Computed values

According to r2SCAN meta-GGA, ordered ZnSe0.5S0.5 [P-4m2, No. 115] has a volume at 300 K of 21.29 Å³/atom, a density at 300 K of 4.71 g/cm³, a static bulk modulus of 71 GPa, a bulk modulus at 0 K of 70 GPa, a bulk modulus at 300 K of 69 GPa and a heat capacity at constant pressure at 300 K of 46.6 J/(mol K).

At the r2SCAN meta-GGA level, Y2Ru2O7 [Fd-3m] shows a volume at 300 K of 12.00 Å³/atom, a density at 300 K of 6.19 g/cm³, a static bulk modulus of 208 GPa, a bulk modulus at 0 K of 203 GPa, a bulk modulus at 300 K of 200 GPa and a heat capacity at constant pressure at 300 K of 217 J/(mol K).

According to r2SCAN meta-GGA, Zr3GeO8 [I-42m] has a volume at 300 K of 11.10 Å³/atom, a density at 300 K of 5.91 g/cm³, a static bulk modulus of 216 GPa, a bulk modulus at 0 K of 211 GPa, a bulk modulus at 300 K of 208 GPa and a heat capacity at constant pressure at 300 K of 223 J/(mol K). When it is measured, the volume is 10.91 Å³/atom (diffraction).

At the r2SCAN meta-GGA level, B35 CoSn shows a volume at 300 K of 17.31 Å³/atom, a density at 300 K of 8.52 g/cm³, a static bulk modulus of 108 GPa, a bulk modulus at 0 K of 106 GPa, a bulk modulus at 300 K of 103 GPa and a heat capacity at constant pressure at 300 K of 48.8 J/(mol K).

According to r2SCAN meta-GGA, Ba3ZnSb2O9 [P63/mmc] has a volume at 300 K of 14.61 Å³/atom, a density at 300 K of 6.55 g/cm³, a static bulk modulus of 115 GPa, a bulk modulus at 0 K of 112 GPa, a bulk modulus at 300 K of 108 GPa and a heat capacity at constant pressure at 300 K of 314 J/(mol K). Experimentally, it has a volume of 14.29 Å³/atom (diffraction).

According to r²SCAN+rVV10, Mo2SeS3 [P3m1] has a volume at 300 K of 18.83 Å³/atom, a density at 300 K of 5.40 g/cm³, a static bulk modulus of 40 GPa, a bulk modulus at 0 K of 39 GPa, a bulk modulus at 300 K of 37 GPa and a heat capacity at constant pressure at 300 K of 129.0 J/(mol K).

According to r²SCAN+U, double perovskite Ca2CoWO6 has a volume at 300 K of 11.80 Å³/atom, a density at 300 K of 5.89 g/cm³, a static bulk modulus of 156 GPa, a bulk modulus at 0 K of 151 GPa, a bulk modulus at 300 K of 148 GPa and a heat capacity at constant pressure at 300 K of 199 J/(mol K). In the lab, it shows a volume of 11.67 Å³/atom (diffraction).

According to r²SCAN+rVV10, ordered Ga0.875Al0.125Sb [F-43m, No. 216] has a volume at 300 K of 28.72 Å³/atom, a density at 300 K of 5.38 g/cm³, a static bulk modulus of 56 GPa, a bulk modulus at 0 K of 55 GPa, a bulk modulus at 300 K of 55 GPa and a heat capacity at constant pressure at 300 K of 47.4 J/(mol K).

At the r²SCAN+rVV10 level, ordered CdTe0.75Se0.25 [P-43m, No. 215] shows a volume at 300 K of 33.13 Å³/atom, a density at 300 K of 5.71 g/cm³, a static bulk modulus of 45 GPa, a bulk modulus at 0 K of 45 GPa, a bulk modulus at 300 K of 44 GPa and a heat capacity at constant pressure at 300 K of 48.6 J/(mol K).

According to r²SCAN+rVV10, PbSnTe2 [R3m, No. 160] has a volume at 300 K of 34.53 Å³/atom, a density at 300 K of 6.99 g/cm³, a static bulk modulus of 28 GPa, a bulk modulus at 0 K of 28 GPa, a bulk modulus at 300 K of 27 GPa and a heat capacity at constant pressure at 300 K of 99.2 J/(mol K).

According to r2SCAN meta-GGA, Zr4N [Cmce] has a volume at 300 K of 19.64 Å³/atom, a density at 300 K of 6.41 g/cm³, a static bulk modulus of 117 GPa, a bulk modulus at 0 K of 116 GPa, a bulk modulus at 300 K of 115 GPa and a heat capacity at constant pressure at 300 K of 113.5 J/(mol K).

At the r2SCAN meta-GGA level, antiperovskite Co4N shows a volume at 300 K of 10.29 Å³/atom, a density at 300 K of 8.06 g/cm³, a static bulk modulus of 228 GPa, a bulk modulus at 0 K of 222 GPa and an electrons part of heat capacity of 3.5 J/(mol K).

At the r2SCAN meta-GGA level, Ni3PdSi4 [P21/m, No. 11] shows a volume at 300 K of 12.79 Å³/atom, a density at 300 K of 6.41 g/cm³, a static bulk modulus of 175 GPa, a bulk modulus at 0 K of 171 GPa, a bulk modulus at 300 K of 167 GPa and a heat capacity at constant pressure at 300 K of 180.8 J/(mol K).

At the r2SCAN meta-GGA level, BaAg2Sn2 [I4/mmm, No. 139] shows a volume at 300 K of 27.49 Å³/atom, a density at 300 K of 7.13 g/cm³, a static bulk modulus of 54 GPa, a bulk modulus at 0 K of 53 GPa, a bulk modulus at 300 K of 50 GPa and a heat capacity at constant pressure at 300 K of 127.0 J/(mol K). Measurements on it find a volume of 26.26 Å³/atom (diffraction) and a density of 7.47 g/cm³ (ThCr2Si2 type, X-ray density, X-ray diffraction).

At the r2SCAN meta-GGA level, Si2ON2 [Cmc21, No. 36] shows a volume at 300 K of 11.96 Å³/atom, a density at 300 K of 2.78 g/cm³, a static bulk modulus of 136 GPa, a bulk modulus at 0 K of 140 GPa, a bulk modulus at 300 K of 140 GPa and a heat capacity at constant pressure at 300 K of 68.0 J/(mol K). In experiments on it, the volume is 11.82 Å³/atom (diffraction) and the density is 2.84 g/cm³ (sinoite, calculated from X-ray cell).

At the r2SCAN meta-GGA level, Y6MoO12 [R-3, No. 148] shows a volume at 300 K of 13.62 Å³/atom, a density at 300 K of 5.27 g/cm³, a static bulk modulus of 155 GPa, a bulk modulus at 0 K of 151 GPa, a bulk modulus at 300 K of 148 GPa and a heat capacity at constant pressure at 300 K of 382 J/(mol K).

According to r²SCAN+rVV10, BaAgAs [P63/mmc] has a volume at 300 K of 27.67 Å³/atom, a density at 300 K of 6.40 g/cm³, a static bulk modulus of 52 GPa, a bulk modulus at 0 K of 51 GPa, a bulk modulus at 300 K of 49 GPa and a heat capacity at constant pressure at 300 K of 74.4 J/(mol K). In experiments on BaAgAs (P63/mmc), the volume is 27.32 Å³/atom (diffraction).

At the r2SCAN meta-GGA level, orthorhombic ZnSiN2 [Pna21, No. 33] shows a volume at 300 K of 10.37 Å³/atom, a density at 300 K of 4.86 g/cm³, a static bulk modulus of 214 GPa, a bulk modulus at 0 K of 208 GPa, a bulk modulus at 300 K of 207 GPa and a heat capacity at constant pressure at 300 K of 63.6 J/(mol K).

According to r2SCAN meta-GGA, La2SiO5 [C2/c, No. 15] has a volume at 300 K of 15.60 Å³/atom, a density at 300 K of 5.14 g/cm³, a static bulk modulus of 70 GPa, a bulk modulus at 0 K of 69 GPa, a bulk modulus at 300 K of 68 GPa and a heat capacity at constant pressure at 300 K of 151.2 J/(mol K).

At the r2SCAN meta-GGA level, Sc2Se3 [Fddd, No. 70] shows a volume at 300 K of 24.54 Å³/atom, a density at 300 K of 4.42 g/cm³, a static bulk modulus of 52 GPa, a bulk modulus at 0 K of 51 GPa, a bulk modulus at 300 K of 49 GPa and a heat capacity at constant pressure at 300 K of 119.0 J/(mol K). In the lab, Sc2Se3 (Fddd) shows a density of 4.55 g/cm³ (Sc2S3 type, orthorhombic, 298 K).

At the r2SCAN meta-GGA level, wurtzite ZnSe [P63mc, No. 186] shows a volume at 300 K of 22.96 Å³/atom, a density at 300 K of 5.22 g/cm³, a static bulk modulus of 65 GPa, a bulk modulus at 0 K of 64 GPa, a bulk modulus at 300 K of 63 GPa and a heat capacity at constant pressure at 300 K of 47.6 J/(mol K). When ZnSe (P63mc) is measured, the volume is 22.39 Å³/atom (diffraction) and the density is 5.266 g/cm³ (wurtzite). When ZnSe (F-43m) is measured, the heat capacity is 49 J/(mol K) (polycrystal, CVD). When ZnSe (zincblende, F-43m) is measured, the bulk modulus is 60 GPa.

According to r2SCAN meta-GGA, ordered CuIn0.5Ga0.5Se2 [I-4, No. 82] has a volume at 300 K of 23.40 Å³/atom, a density at 300 K of 5.57 g/cm³, a static bulk modulus of 65 GPa, a bulk modulus at 0 K of 64 GPa, a bulk modulus at 300 K of 63 GPa and a heat capacity at constant pressure at 300 K of 96.0 J/(mol K).

At the r2SCAN meta-GGA level, Mg3Mo2Al18 [Fd-3m, No. 227] shows a volume at 300 K of 17.03 Å³/atom, a density at 300 K of 3.18 g/cm³, a static bulk modulus of 98 GPa, a bulk modulus at 0 K of 96 GPa, a bulk modulus at 300 K of 93 GPa and a heat capacity at constant pressure at 300 K of 529 J/(mol K).

At the r2SCAN meta-GGA level, MgGeO3 ilmenite shows a volume at 300 K of 9.82 Å³/atom, a density at 300 K of 4.90 g/cm³, a static bulk modulus of 186 GPa, a bulk modulus at 0 K of 180 GPa, a bulk modulus at 300 K of 177 GPa and a heat capacity at constant pressure at 300 K of 89.0 J/(mol K). Experimentally, it has a volume of 9.67 Å³/atom (diffraction), a density of 4.97 g/cm³ (ilmenite) and a bulk modulus of 180 GPa (single crystal, high-pressure single-crystal X-ray diffraction).